First-principles data

| formula | space group | system | method | remark | result | expt. |
|---|---|---|---|---|---|---|
| In6SnBi | P4/mmm | - | DFT (r2SCAN) | - | cohesive energy per atom 2.44 eV per atom; total density of states (TDOS) at EF 0.44 per eV per atom; bare Sommerfeld coefficient 8.32 mJ/(mol K²); theoretical density 7.70 g/cm^3; formation energy with SOC 0.051 eV per atom | - |
| Al₉ZnSc₂ | P4/mmm, No. 123 | - | DFT (r2SCAN) | - | distance to the convex hull 54 meV per atom; cohesive energy per atom 3.76 eV per atom; total density of states (TDOS) at EF 0.42 per eV per atom; bare Sommerfeld coefficient 11.9 mJ/(mol K²); theoretical density 3.29 g/cm^3 | - |
| GaCa₄Sb | P4/mmm, No. 123 | - | DFT (r2SCAN) | - | distance to the convex hull 22 meV per atom; cohesive energy per atom 3.01 eV per atom; total density of states (TDOS) at EF 0.13 per eV per atom; bare Sommerfeld coefficient 1.86 mJ/(mol K²); theoretical density 2.89 g/cm^3; formation energy with SOC -0.724 eV per atom | - |
| CaZr2F11 | Ibam | - | DFT (r2SCAN) | - | distance to the convex hull 98 meV per atom; cohesive energy per atom 5.37 eV per atom; total density of states (TDOS) at EF 0.72 per eV per atom; bare Sommerfeld coefficient 23.8 mJ/(mol K²); theoretical density 3.39 g/cm^3 | - |
| Ti3CrIr2 | P4/mmm | - | DFT (r2SCAN) | - | distance to the convex hull 60 meV per atom; cohesive energy per atom 5.97 eV per atom; total density of states (TDOS) at EF 0.54 per eV per atom; bare Sommerfeld coefficient 7.62 mJ/(mol K²); theoretical density 11.1 g/cm^3; formation energy with SOC -0.669 eV per atom | - |
| Si₂₇As₇Sb₈Se₅₈ glass | - | - | r2SCAN+rVV10 | a learned potential made the glass | lattice vibrational entropy at 300 K 4.34 k_B per atom; E_ZPE 36.5 meV per atom | - |
| CrB-type VB | Cmcm | - | PBEsol+DMFT | - | electronic heat capacity coefficient 1.816 mJ/(mol K²) | - |
| Ag₇SbSe₆ | R3, No. 146 | - | DFT (r2SCAN) | - | distance to the convex hull 57 meV per atom; cohesive energy per atom 2.80 eV per atom; total density of states (TDOS) at EF 0.07 per eV per atom; bare Sommerfeld coefficient 2.2 mJ/(mol K²); theoretical density 7.10 g/cm^3; formation energy with SOC -0.097 eV per atom | - |
| V₂NbSi₆ | C222, No. 21 | - | DFT (r2SCAN) | - | distance to the convex hull 28 meV per atom; cohesive energy per atom 5.32 eV per atom; total density of states (TDOS) at EF 0.50 per eV per atom; bare Sommerfeld coefficient 10.53 mJ/(mol K²); theoretical density 5.06 g/cm^3 | - |
| RuCoZr₂Si₂ | C2/m, No. 12 | - | PBEsol+DMFT | - | electronic heat capacity coefficient 9.354 mJ/(mol K²) | - |
| amorphous Ta58Ga19Ti16Nb7 oxide | - | - | r2SCAN+rVV10 | a learned potential made the glass | lattice vibrational entropy at 300 K 2.37 k_B per atom; E_ZPE 72.4 meV per atom | - |
| Al₉Nb₂Y₃ | Immm, No. 71 | - | DFT (r2SCAN) | - | distance to the convex hull 111 meV per atom; cohesive energy per atom 4.53 eV per atom; total density of states (TDOS) at EF 0.46 per eV per atom; bare Sommerfeld coefficient 15.3 mJ/(mol K²); theoretical density 4.18 g/cm^3 | - |
| CaC₂-III | - | - | DFT (r2SCAN) | - | heat capacity Cv at 50 K 9.0 J/(mol K); heat capacity Cv at 100 K 30.0 J/(mol K); heat capacity Cv at 200 K 52.2 J/(mol K); heat capacity Cv at 298 K 59.4 J/(mol K); heat capacity Cv at 600 K 66.3 J/(mol K); heat capacity Cv at 1000 K 70.5 J/(mol K) | CaC2 (I4/mmm): heat capacity = 62.72 J/(mol K) (single crystal, 298 K) |
| V₃As₂ | P4/m, No. 83 | - | DFT (r2SCAN) | - | distance to the convex hull 1 meV per atom; cohesive energy per atom 4.56 eV per atom; total density of states (TDOS) at EF 0.43 per eV per atom; bare Sommerfeld coefficient 5.10 mJ/(mol K²); theoretical density 6.67 g/cm^3 | - |
| Fe₂S₃N | C2/m, No. 12 | C2/m atomic arrangement with 0% mixed pairs | PBEsol+DMFT | - | electronic heat capacity coefficient 28.302 mJ/(mol K²) | - |
| AlNb₄Ti₄ | Fmmm, No. 69 | - | DFT (r2SCAN) | - | distance to the convex hull 84 meV per atom; cohesive energy per atom 5.39 eV per atom; total density of states (TDOS) at EF 1.00 per eV per atom; bare Sommerfeld coefficient 21.24 mJ/(mol K²); theoretical density 6.19 g/cm^3 | - |
| AlNiFeTi | F4̄3m, No. 216 | - | DFT (r2SCAN) | - | distance to the convex hull 0.0 meV per atom; cohesive energy per atom 4.88 eV per atom; total density of states (TDOS) at EF 0.41 per eV per atom; bare Sommerfeld coefficient 3.84 mJ/(mol K²); theoretical density 6.29 g/cm^3 | - |
| Cu₂Si | I4₁/amd, No. 141 | - | DFT (r2SCAN) | - | distance to the convex hull 105 meV per atom; cohesive energy per atom 4.11 eV per atom; total density of states (TDOS) at EF 0.25 per eV per atom; bare Sommerfeld coefficient 1.77 mJ/(mol K²); theoretical density 7.22 g/cm^3 | - |
| filled skutterudite Fe₄SrSb₁₂ | - | - | DFT (r2SCAN) | - | 300 K volume 23.39 Å^3/atom; density at 300 K 7.40 g/cm^3; bulk modulus without zero-point or thermal effects 71 GPa; bulk modulus B at 0 K 69 GPa; bulk modulus B at 300 K 65 GPa; heat capacity at constant pressure (T = 300 K) 416 J/(mol K) | bulk modulus = 91 GPa (filled skutterudite, 300 K, high-pressure synchrotron powder XRD) |
| Al₃Ni₅ | Cmmm, No. 65 | - | PET-OMAD-S (machine-learned potential) | - | softest optical mode frequency at q = 0 (negative if unstable) 134.7 cm⁻¹; average linear CTE at 300 K 11.41 ×10⁻⁶ K⁻¹; Grüneisen parameter at 300 K 1.813; heat capacity at constant pressure (300 K) 180.72 J/(mol K); standard entropy at 298.15 K 196.96 J/(mol K) | - |
| Pt₁₂NbY₃ | P4/mmm, No. 123 | - | DFT (r2SCAN) | - | distance to the convex hull 0.0 meV per atom; cohesive energy per atom 6.42 eV per atom; total density of states (TDOS) at EF 0.43 per eV per atom; bare Sommerfeld coefficient 16.3 mJ/(mol K²); theoretical density 16.69 g/cm^3; formation energy with SOC -0.944 eV per atom | - |
| pyrite-type MgTe2 | Pa-3 | - | r2SCAN+rVV10 | - | heat capacity Cv at 50 K 31.2 J/(mol K); heat capacity Cv at 100 K 54.3 J/(mol K); heat capacity Cv at 200 K 68.1 J/(mol K); heat capacity Cv at 298 K 71.7 J/(mol K); heat capacity Cv at 600 K 74.1 J/(mol K); heat capacity Cv at 1000 K 74.4 J/(mol K) | - |
| Ca2MgGe2 | P4/mbm | - | DFT (r2SCAN) | - | distance to the convex hull 88 meV per atom; cohesive energy per atom 3.34 eV per atom; total density of states (TDOS) at EF 0.40 per eV per atom; bare Sommerfeld coefficient 4.70 mJ/(mol K²); theoretical density 3.45 g/cm^3 | - |
| TeS | P2₁2₁2₁, No. 19 | - | r2SCAN+rVV10 | - | S_vib(50 K) 18.4 J/(mol K); S_vib(100 K) 37.4 J/(mol K); S_vib(200 K) 64.4 J/(mol K); S_vib(298 K) 82.6 J/(mol K); S_vib(600 K) 116.2 J/(mol K); S_vib(1000 K) 141.4 J/(mol K) | - |